The measured first ionization energy of B is 8.30 eV. What is the first ionization energy of C? It is 11.26 eV. The first ionization energy of N is 14.53 eV. The first ionization energy of O is 13.62 eV. What is the first ionization energy of F? It is 17.42 eV. The element Ne has a first ionization energy of 21.56 eV. The first ionization energy of Na is 5.14 eV. In the gas phase, Mg has a first ionization energy of 7.65 eV as a free atom. For Al, the first ionization energy is 5.99 eV. The element Si has a first ionization energy of 8.15 eV.